1. CaB₄O₇ in Cmcm, +2.4% biaxial strain in the (001) plane: DD-r2SCANH calculated band gap 10.20 eV
2. Sr₂SiS₄ in P2₁/m: HSE calculated band gap 3.97 eV; vs experiment: band gap = 4.35 eV (monoclinic P21/m, powder, diffuse reflectance)